Crystal; Space group; System; Functional; Result; measured
3C-SiC; F-43m; -1% uniaxial strain along [001]; PET-OMAD-S (machine-learned potential); "mean κ_lat (T = 300 K) 488.1 W/(m K); lattice contribution to the thermal conductivity normal to the c axis at room temperature 496.1 W/(m K); lattice contribution to the c-axis thermal conductivity at room temperature 472.2 W/(m K); average κ_L at room temperature (isotopically pure) 570.0 W/(m K)"; "unstrained SiC (β (3C), F-43m): thermal conductivity = 490 W/(m K) (single crystal, 300 K); unstrained SiC (β (cubic, 3C), F-43m): thermal conductivity = 5 W/(cm K); unstrained SiC (β, F-43m): thermal conductivity = 4.9 W/(cm K), or 490 W/(m K)"
löllingite-type RuAs2; -; -2.25% equibiaxial strain in (100); PET-OMat-S (machine-learned potential); "mean κ_lat (T = 300 K) 32.38 W/(m K); average κ_L at room temperature (isotopically pure) 34.34 W/(m K)"; unstrained RuAs2 (Pnnm): thermal conductivity = 16 W/(m K) (polycrystal, 295 K, laser flash)